## BaCuPb2 (Cmcm, orthorhombic)
HSE results
remark: without LO-TO splitting
maximum zone-center phonon frequency (no LO-TO splitting): 146 1/cm

## Sn3Si6C (Imm2, orthorhombic)
r²SCAN results
remark: without LO-TO splitting
maximum zone-center phonon frequency (no LO-TO splitting): 488 1/cm

## CsSrP (P4/nmm, tetragonal)
GGA-PBEsol results
remark: without LO-TO splitting
maximum zone-center phonon frequency (no LO-TO splitting): 196 1/cm

## Ca2PtSe (R-3m, rhombohedral)
GGA-PBEsol results
remark: without LO-TO splitting
maximum zone-center phonon frequency (no LO-TO splitting): 252 1/cm

## Ti2CuGe (P4/mmm, tetragonal), under biaxial strain of -0.5% in the (001) plane
GGA-PBEsol results
remark: without LO-TO splitting
maximum zone-center phonon frequency (no LO-TO splitting): 330 1/cm

## GaAl3As3Sb (P3m1, trigonal), under biaxial strain of -1.2% in the (0001) plane
GGA-PBEsol results
remark: without LO-TO splitting
maximum zone-center phonon frequency (no LO-TO splitting): 377 1/cm

## MgScNO (P4/mmm, tetragonal), at a pressure of 7.5 GPa
PET-OMAD-S (machine-learned potential) results
remark: without LO-TO splitting
maximum zone-center phonon frequency (no LO-TO splitting): 568 1/cm

## HfZr4S3Se7 (P3m1), +3% uniaxial strain along [11-20], other dimensions held
CHGNet 0.3.0+D3(BJ) (machine-learned potential) results
remark: without LO-TO splitting
maximum zone-center phonon frequency (no LO-TO splitting): 274 1/cm

## BaIn2H2 (P-3m1, trigonal)
PET-OMAD-S (machine-learned potential) results
remark: without LO-TO splitting
maximum zone-center phonon frequency (no LO-TO splitting): 1087 1/cm

## Na5H3F2 (C2/m)
PET-MAD-S 1.6 (machine-learned potential) results
remark: without LO-TO splitting
maximum zone-center phonon frequency (no LO-TO splitting): 875 1/cm

## β-CoAl, shear strain of +3.6% between the [110] and [001] directions
PET-MAD-S 1.6 (machine-learned potential) results
remark: without LO-TO splitting
maximum zone-center phonon frequency (no LO-TO splitting): 380 1/cm

## GaAl3AsSb3 (P3m1, trigonal), [0001] axis strained uniaxially by -1.2%
GGA-PBEsol results
remark: without LO-TO splitting
maximum zone-center phonon frequency (no LO-TO splitting): 353 1/cm

## CdZnSeS (R3m, rhombohedral)
r²SCAN results
remark: without LO-TO splitting
maximum zone-center phonon frequency (no LO-TO splitting): 277 1/cm

## Bi2CuO4 (I4cm, tetragonal)
r²SCAN results
remark: without LO-TO splitting
maximum zone-center phonon frequency (no LO-TO splitting): 640 1/cm
measured: Bi2CuO4 (P4/ncc): highest zone-centre phonon = 589 cm⁻¹ (film, 700 nm, 295 K, Raman)

## SnSi2 (I-4m2, tetragonal)
GGA-PBEsol results
remark: without LO-TO splitting
maximum zone-center phonon frequency (no LO-TO splitting): 433 1/cm

## TlNbO3 (R3m, rhombohedral)
HSE12 results
remark: without LO-TO splitting
maximum zone-center phonon frequency (no LO-TO splitting): 652 1/cm

## KNa2PO4 (P21/c, monoclinic)
r²SCAN results
remark: without LO-TO splitting
maximum zone-center phonon frequency (no LO-TO splitting): 1086 1/cm

## BaMg2Cd3 (P4/mmm)
PET-OMat-S (machine-learned potential) results
remark: without LO-TO splitting
maximum zone-center phonon frequency (no LO-TO splitting): 181 1/cm

## Cu2SnS3 (Imm2)
PET-OMAD-S (machine-learned potential) results
remark: without LO-TO splitting
maximum zone-center phonon frequency (no LO-TO splitting): 337 1/cm

## Sc2V3O8 (P-1, triclinic)
r²SCAN+U results
remark: without LO-TO splitting
maximum zone-center phonon frequency (no LO-TO splitting): 712 1/cm

## Sn2PbSi5 (P-42m, tetragonal), in the unit cell of Sn2GeSi5
HISS results
remark: without LO-TO splitting
maximum zone-center phonon frequency (no LO-TO splitting): 498 1/cm

## TiRh2Al (P4/mmm, tetragonal)
GGA-PBEsol results
remark: without LO-TO splitting
maximum zone-center phonon frequency (no LO-TO splitting): 364 1/cm

## Sr2MnO3 (Immm, orthorhombic)
r²SCAN results
remark: without LO-TO splitting
maximum zone-center phonon frequency (no LO-TO splitting): 535 1/cm

## monoclinic Ga2O3, under biaxial strain of -2.4% in the (100) plane
r²SCAN results
remark: without LO-TO splitting
maximum zone-center phonon frequency (no LO-TO splitting): 786 1/cm
measured: Ga2O3 (C2/m): highest zone-centre phonon = 767 cm⁻¹ (at room temperature, by Raman scattering, on a single crystal)